tetragonal HeRb2K2ZrPo4 (I4_1/acd), spin-paired calculation by r²SCAN → energy of formation -0.88 eV per atom
Ir2AsP3 (P21) by r²SCAN+rVV10 → energy of formation -0.72 eV per atom
tetragonal SrCaSi4 (I-4m2) by HSE06 (remark: doubtful: it includes the strain energy of another functional's geometry) → energy of formation -0.32 eV per atom
hexagonal ZnGaPO (P6_3mc) by r²SCAN+rVV10 → energy of formation -0.91 eV per atom
tetragonal PbSeS (P4/mbm) by r²SCAN → energy of formation -0.41 eV per atom
Ti2PtPdGa2 (P-6m2) by HSE06 (remark: doubtful: it includes the strain energy of another functional's geometry) → energy of formation -0.85 eV per atom
trigonal Ba3ZnRuIrO9 (P-3m1) by r²SCAN → energy of formation -2.03 eV per atom
orthorhombic FrLaHgTe3 (Cmcm) by r²SCAN+rVV10 → energy of formation -1.24 eV per atom
Ag2InAlSe4 (I-4) by r²SCAN → energy of formation -0.64 eV per atom
monoclinic NaAg5In2Ge2O10 (C2/m) by r²SCAN → energy of formation -1.23 eV per atom
tetragonal BaLa5In2 (P4/mmm) by r²SCAN → energy of formation -0.34 eV per atom
rhombohedral Pd6Te (R-3m) by RPA@r²SCAN → energy of formation -0.16 eV per atom
orthorhombic Cu2PtNi (Pmmm) by GGA-PBEsol → energy of formation -0.03 eV per atom
α-lithium aluminum oxide by HSE06 → energy of formation -2.84 eV per atom [lab value: LiAlO2 (P41212): formation enthalpy = -1190 kJ/mol, or -3.08 eV/atom (298 K, Kubaschewski's thermochemical tables)]
monoclinic RuAg3Cu4 (P2/m) by GGA-PBEsol → energy of formation 0.27 eV per atom
C2H8NO2P (P21/c) by r²SCAN+rVV10 → energy of formation -0.66 eV per atom